crystal; symmetry; case; experiment; method; MLIP harmonic CV(298 K) [J/(mol K)]
Sr2HfZrO6; P21/c; -; -; a learned potential, harmonic, at constant volume, on a structure that the potential relaxed and DFT didn't; 203
Hf6Be23; Fm-3m; -; -; a learned potential, harmonic, at constant volume, on a structure that the potential relaxed and DFT didn't; 519
LaSnH; Cmcm; element: Sn; -; a learned potential, harmonic, at constant volume, on a structure that the potential relaxed and DFT didn't; 57.3
lithium tetrahydridoborate (LiBH4); P212121; -; LiBH4 (Pnma): heat capacity 82.539 J/(mol K) (single crystal, 298.15 K, low-temperature calorimetry); a learned potential, harmonic, at constant volume, on a structure that the potential relaxed and DFT didn't; 68.4
xenotime yttrium(III) phosphate (YPO4); I41/amd; element: Y; heat capacity 99.24 J/(mol K) (298.15 K, experimental value quoted from Gavrichev et al. 2010); a learned potential, harmonic, at constant volume, on a structure that the potential relaxed and DFT didn't; 97.2
Li2TiTeO6; R3; -; -; a learned potential, harmonic, at constant volume, on a structure that the potential relaxed and DFT didn't; 178
BaMg2As2; I4/mmm; element: Ba; -; a learned potential, harmonic, at constant volume, on a structure that the potential relaxed and DFT didn't; 116.5
Ca2Ni3F12; R-3; -; -; PET-OMat, harmonic, at constant volume, on a structure that the potential relaxed and DFT didn't; 357
Li7Ba2Au; R3m; element: Ba; -; a learned potential, harmonic, at constant volume, on a structure that the potential relaxed and DFT didn't; 230
Lu2Fe17; R-3m; -; -; PET-OMat, harmonic, at constant volume, on a structure that the potential relaxed and DFT didn't; 439
PtSeS; R3m; -; -; a learned potential, harmonic, at constant volume, on a structure that the potential relaxed and DFT didn't; 67.8
KAsF6; R3m; -; -; a learned potential, harmonic, at constant volume, on a structure that the potential relaxed and DFT didn't; 155.2
HfRuSn; P-62m; element: Sn; -; a learned potential, harmonic, at constant volume, on a structure that the potential relaxed and DFT didn't; 71.7
Ca4BiAsI2; R-3m; -; -; a learned potential, harmonic, at constant volume, on a structure that the potential relaxed and DFT didn't; 192.8
KNa3Ca4B4O12; P1; -; -; a learned potential, harmonic, at constant volume, on a structure that the potential relaxed and DFT didn't; 415
TlSrF3; P4/nmm; -; -; a learned potential, harmonic, at constant volume, on a structure that the potential relaxed and DFT didn't; 115.0
Sr2Hg; P4/mmm; -; -; PET-MAD, harmonic, at constant volume, on a structure that the potential relaxed and DFT didn't; 74.1
SrAcTl2; Amm2; -; -; PET-MAD, harmonic, at constant volume, on a structure that the potential relaxed and DFT didn't; 98.8
LiWSbO6; P-421m; -; -; a learned potential, harmonic, at constant volume, on a structure that the potential relaxed and DFT didn't; 160.2
HfIrGe; Pnma; element: Ge; -; a learned potential, harmonic, at constant volume, on a structure that the potential relaxed and DFT didn't; 71.1
Te6O11Cl2; P21; -; -; a learned potential, harmonic, at constant volume, on a structure that the potential relaxed and DFT didn't; 380
PtSi39; I-4; element: Pt; -; PET-MAD, harmonic, at constant volume, on a structure that the potential relaxed and DFT didn't; 804
iron monoxide (FeO); R-3m; -; FeO (Fm-3m): heat capacity 48.12 J/(mol K) (298 K); a learned potential, harmonic, at constant volume, on a structure that the potential relaxed and DFT didn't; 40.8
Lu2SnTe4; Pnma; -; -; PET-MAD, harmonic, at constant volume, on a structure that the potential relaxed and DFT didn't; 171.5
SrMg5Sn3; P4/mmm; element: Sr; -; a learned potential, harmonic, at constant volume, on a structure that the potential relaxed and DFT didn't; 214.2
RbAuF4; C2/m; -; -; a learned potential, harmonic, at constant volume, on a structure that the potential relaxed and DFT didn't; 127.8
Ni2H3AsO6; Cm; -; -; a learned potential, harmonic, at constant volume, on a structure that the potential relaxed and DFT didn't; 168
BaHfCl6; P63/m; -; -; PET-MAD, harmonic, at constant volume, on a structure that the potential relaxed and DFT didn't; 188.8
Ba2Mn2O5; I4/mmm; -; -; PET-OMat, harmonic, at constant volume, on a structure that the potential relaxed and DFT didn't; 199.8
Rh3Te4; C2/m; element: Te; -; a learned potential, harmonic, at constant volume, on a structure that the potential relaxed and DFT didn't; 165.2
La2CF; P-3m1; at: A; -; a learned potential, harmonic, at constant volume, on a structure that the potential relaxed and DFT didn't; 90.8
Ni2BeZn2; I4/mmm; element: Be; -; a learned potential, harmonic, at constant volume, on a structure that the potential relaxed and DFT didn't; 110.5